Simulation summary

With PBEsol+DMFT, we obtain for Pt2Pd3 (space group I4/mmm) (+0.5% biaxial strain in the (110) plane) an electronic specific heat coefficient of 22.405 mJ/(mol K²).
Calculations on Ta2Fe3Al (space group P63/mmc) with DFT (r2SCAN) yield an E_above_hull of 0.0 meV/atom, an atomisation energy per atom of 5.82 eV/atom, an electronic density of states at the Fermi level N(E_F) of 0.53 per eV per atom, an unenhanced Sommerfeld coefficient γ of 7.44 mJ/(mol K²), a mass density of 11.27 g/cm^3 and an E_form (SOC) of -0.246 eV/atom.
Measurements on Na3Mn4Te6 (C2/m) find a density of 3.952 g/cm³ (single crystal, X-ray density, single-crystal X-ray diffraction). With r2SCAN+rVV10, we obtain for Na3Mn4Te6 (sodium manganese telluride) (space group C2/m, monoclinic) an E_above_hull of 44 meV/atom, an atomisation energy per atom of 3.20 eV/atom, an electronic density of states at the Fermi level N(E_F) of 0.28 per eV per atom, an unenhanced Sommerfeld coefficient γ of 8.7 mJ/(mol K²), a mass density of 4.59 g/cm^3 and an E_form (SOC) of -0.710 eV/atom.
With r2SCAN+rVV10, we obtain for amorphous Ge17Si15As8Se60 (remark: a learned potential made the glass) a phonon entropy at 300 K of 4.49 k_B per atom and a zero-point energy of 33.3 meV/atom.
Calculations on LaAu4Ge2 (lanthanum gold germanide) (space group P42/mnm, tetragonal) with DFT (r2SCAN) yield an E_above_hull of 61 meV/atom, an atomisation energy per atom of 4.04 eV/atom, an electronic density of states at the Fermi level N(E_F) of 0.39 per eV per atom, an unenhanced Sommerfeld coefficient γ of 6.37 mJ/(mol K²), a mass density of 12.72 g/cm^3 and an E_form (SOC) of -0.423 eV/atom.
With DFT (r2SCAN), we obtain for Cu2F2O (space group Ibam, orthorhombic) an E_above_hull of 213 meV/atom, an atomisation energy per atom of 3.68 eV/atom, an electronic density of states at the Fermi level N(E_F) of 0.29 per eV per atom, an unenhanced Sommerfeld coefficient γ of 3.40 mJ/(mol K²) and a mass density of 5.47 g/cm^3.
Experiment gives PdSn2 (I41/acd) a Sommerfeld coefficient of 5.13 mJ/(mol K²) (at low temperatures, from the heat capacity, on a single crystal). Calculations on PdSn2 (space group Fm-3m) with PBEsol+DMFT yield an electronic specific heat coefficient of 2.784 mJ/(mol K²).
Calculations on InAlN2 (indium aluminum nitride) (space group Pna21, orthorhombic) with DFT (r2SCAN) yield a molar heat capacity at constant volume at 50 K of 9.2 J/(mol K), a molar heat capacity at constant volume at 100 K of 24.4 J/(mol K), a molar heat capacity at constant volume at 200 K of 50.4 J/(mol K), a molar heat capacity at constant volume at 298 K of 68.8 J/(mol K), a molar heat capacity at constant volume at 600 K of 89.6 J/(mol K) and a molar heat capacity at constant volume at 1000 K of 96.0 J/(mol K).
Calculations on intermetallic Cu2AuIn4 (space group R-3m, rhombohedral) with DFT (r2SCAN) yield an E_above_hull of 48 meV/atom, an atomisation energy per atom of 3.09 eV/atom, an electronic density of states at the Fermi level N(E_F) of 0.33 per eV per atom, an unenhanced Sommerfeld coefficient γ of 5.53 mJ/(mol K²), a mass density of 9.03 g/cm^3 and an E_form (SOC) of -0.126 eV/atom.
With PBEsol+DMFT, we obtain for the intermetallic Ti2Ru3Ni2Al3 (110) surface (space group P4mm, tetragonal) (4.3 Å film) an electronic specific heat coefficient of 21.14 mJ/(mol K²).
Calculations on CdAs2 (cadmium arsenide) (space group I4122, tetragonal) with r2SCAN+rVV10 yield a vibrational entropy at 50 K of 19.2 J/(mol K), a vibrational entropy at 100 K of 47.1 J/(mol K), a vibrational entropy at 200 K of 89.1 J/(mol K), a vibrational entropy at 298 K of 117.0 J/(mol K), a vibrational entropy at 600 K of 168.0 J/(mol K) and a vibrational entropy at 1000 K of 205.8 J/(mol K).
With PBEsol+DMFT, we obtain for intermetallic LiZrNiIn (space group P4/nmm, tetragonal) an electronic specific heat coefficient of 5.016 mJ/(mol K²).